Computed values

At the HSE06 hybrid DFT level, lead palladium oxide (PbPd2O6) in #162 shows a calculated bandgap energy of 2.2 eV. At the a learned potential, at 300 K with vibrations, on a structure that the potential relaxed and DFT didn't level, V14OsSb in Pm-3m shows a V(300 K) from an ML potential including phonons of 14.06 Å^3/atom. At the r2SCAN meta-GGA level, B11 ZrAg in #129 (external pressure of 9 GPa) shows a basal-plane ρλ of 11.51 10⁻¹⁶ Ω m² and a ρλ product along [001] of 15.57 10⁻¹⁶ Ω m². According to r2SCAN+rVV10, barium bismuth fluoride (BaBiF6) in #21 has a net magnetization of 0.0 μB/atom. According to r2SCAN+rVV10, NbSeS in P63mc has a volumetric mass density of 5.40 g cm⁻³, a decomposition energy (negative if stable) of 10 meV atom⁻¹, a cohesive energy of 5.30 eV atom⁻¹ and a Fermi-level density of states of 0.43 per eV per atom. According to r2SCAN, of the electrons alone, at long wavelengths, In2(CN2)3 in #12 has an optical index n of 1.952 and a birefringence Δn of 0.656. According to r2SCAN+rVV10, EuScSb in I4/mmm has a formation enthalpy of -1.0 eV atom⁻¹. At the DFT-LDA level, Ba2ZrRuO6 in C2/m shows a density of states N(E) averaged over approximately E_F ± 0.4 eV of 0.375 states/eV per atom, a spin polarization near E_F of -10.73 % and a largest on-site spin moment of 0.842 Bohr magnetons. At the a Pourbaix diagram (r2SCAN+rVV10, with tabulated energies of ions and oxides) level, barium cadmium oxide (BaCdO2) in #62 shows a maximum percentage of non-O, non-H atoms lost to dissolution or gas evolution at pH 7 from −0.7 to 0.7 V of 100 %, a volume ratio of oxygen-containing solid products to the parent phase at its least stable potential between −0.7 and 0.7 V at pH 7 of 0.0 and a maximum aqueous decomposition free energy ΔG_pbx between −0.7 and 0.7 V at pH 7 of 0.93 eV atom⁻¹. At the r2SCAN meta-GGA level, copper tin vanadium sulfide (CuSnVS4) in #74 shows a volumetric mass density of 4.50 g cm⁻³, a decomposition energy (negative if stable) of -7 meV atom⁻¹, a cohesive energy of 4.14 eV atom⁻¹ and a Fermi-level density of states of 0.19 per eV per atom. According to r2SCAN meta-GGA, double perovskite Ba2InNbO6 has a volumetric mass density of 6.70 g cm⁻³, a decomposition energy (negative if stable) of -61 meV atom⁻¹ and a cohesive energy of 5.90 eV atom⁻¹. According to r2SCAN+rVV10, YMnAl in Imma has a net magnetization of 0.0 μB/atom. According to r2SCAN+rVV10, Zn4Te3S in #215 has a formation enthalpy of -0.6 eV atom⁻¹. At the HSE06 hybrid DFT level, lithium nickel oxide (Li5Ni3O8) in #8 shows a formation enthalpy of -1.5 eV atom⁻¹. According to r2SCAN+rVV10, Te6BrCl2 in #12 has a volumetric mass density of 5.23 g cm⁻³, a decomposition energy (negative if stable) of 28 meV atom⁻¹ and a cohesive energy of 2.39 eV atom⁻¹. According to r2SCAN+rVV10, cesium palladium fluoride (Cs3PdF5) in #62 has an atomic volume of 24 Å^3/atom.